Computed values

According to r²SCAN+U, monoclinic vanadium(II) phosphate (V3(PO4)2) (P2_1/c) (remark: the magnetic order is undecided) has a net magnetic moment μ of 0.23 Bohr magnetons per atom.
At the r²SCAN+U level, monoclinic lanthanum nickel manganite shows a net magnetic moment μ of 0.50 Bohr magnetons per atom. Experiment gives it a net moment of 0.495 μB/atom (roughly, at 5 K, from the saturation magnetisation, on a polycrystal).
According to r²SCAN+U, rhombohedral VGaF6 (R-3) has a net magnetic moment μ of 0.25 Bohr magnetons per atom.
At the r²SCAN level, InZr4N3 (P63/mmc) shows a net magnetic moment μ of 0.00 Bohr magnetons per atom.
At the r²SCAN+rVV10 level, InAlSe3 (R3m) shows a net magnetic moment μ of 0.00 Bohr magnetons per atom.
According to r²SCAN, monoclinic Fe3V4Sc2C3 (C2/c) has a net magnetic moment μ of 0.00 Bohr magnetons per atom.
At the r²SCAN level, RbTc2F11 (Ibam) shows a net magnetic moment μ of 0.00 Bohr magnetons per atom.
At the r²SCAN level, tetragonal Cu2AgScF8 (I-4) (biaxial ε∥ = +3.6%, (001) plane) shows a net magnetic moment μ of 0.17 Bohr magnetons per atom.
At the BEEF-vdW level, orthorhombic Ni2Mn (Immm) (remark: not the ground state; doubtful: it relaxed to a cell whose proportions differ from the given one's by over 8%) shows a net magnetic moment μ of 1.43 Bohr magnetons per atom.
According to r²SCAN+rVV10, orthorhombic Cs5As2Br2 (Cmce) has a net magnetic moment μ of 0.00 Bohr magnetons per atom.
At the r²SCAN level, monoclinic NbPdAgO4 (Cc) shows a net magnetic moment μ of 0.00 Bohr magnetons per atom.
At the PBEsol level, B20 RuGe (P2_13) shows a net magnetic moment μ of 0.00 Bohr magnetons per atom.
According to r²SCAN, rhombohedral Y3Ca (R-3m) has a net magnetic moment μ of 0.00 Bohr magnetons per atom.
At the r²SCAN level, monoclinic SnBi2BaS6 (P2_1/m) shows a net magnetic moment μ of 0.00 Bohr magnetons per atom.
According to r²SCAN, laihunite (Fe3Si2O8) has a net magnetic moment μ of 0.00 Bohr magnetons per atom.
According to HSE06+D3, rhombohedral Sn12PoS23 (R3) has a net magnetic moment μ of 0.00 Bohr magnetons per atom.
According to r²SCAN+U+rVV10, orthorhombic MnAgNaBr4 (Imma) has a net magnetic moment μ of 0.00 Bohr magnetons per atom.
At the r²SCAN level, orthorhombic Mn2CsSbBr2 (Cmm2) shows a net magnetic moment μ of 0.27 Bohr magnetons per atom.
According to r²SCAN+rVV10, monoclinic Mg3Si2B14 (Pm) has a net magnetic moment μ of 0.00 Bohr magnetons per atom.
According to r²SCAN, orthorhombic ZnCu2Sc2 (Immm) has a net magnetic moment μ of 0.04 Bohr magnetons per atom.
According to PBEsol, tetragonal Co2VNbSb2 (P-4m2) has a net magnetic moment μ of 0.33 Bohr magnetons per atom.
According to r²SCAN, cubic SnCoLa4 (F-43m) (remark: the magnetic order is undecided) has a net magnetic moment μ of 0.04 Bohr magnetons per atom.
At the r²SCAN level, tetragonal ZnCoZr6 (I4/mmm) shows a net magnetic moment μ of 0.14 Bohr magnetons per atom.
At the WC level, a (10-10) slab of SnTi2 (~8 Å thick, outermost Sn replaced by Ga) shows a net magnetic moment μ of 0.13 Bohr magnetons per atom.
According to r²SCAN+rVV10, triclinic Sc3Ge10SbTe16 (P-1) has a net magnetic moment μ of 0.00 Bohr magnetons per atom.
At the r²SCAN+U level, monoclinic CeRb2CsCl6 (P2_1/c) shows a net magnetic moment μ of 0.10 Bohr magnetons per atom.
At the r²SCAN level, orthorhombic RuNi5 (Pmmn) shows a net magnetic moment μ of 0.94 Bohr magnetons per atom.
According to r²SCAN, hexagonal InVTiC (P6_3mc) has a net magnetic moment μ of 0.00 Bohr magnetons per atom.
At the HSE06 level, tetragonal TaTiVO6 (P4_2nm) shows a net magnetic moment μ of 0.22 Bohr magnetons per atom.
At the r²SCAN level, Sr2CoZnN (P4/mmm) shows a net magnetic moment μ of 0.00 Bohr magnetons per atom.
According to r²SCAN, monoclinic Cd3TeS2 (Cc) has a net magnetic moment μ of 0.00 Bohr magnetons per atom.
According to r²SCAN+U, CuSeO4·H2O (P-1) has a net magnetic moment μ of 0.11 Bohr magnetons per atom.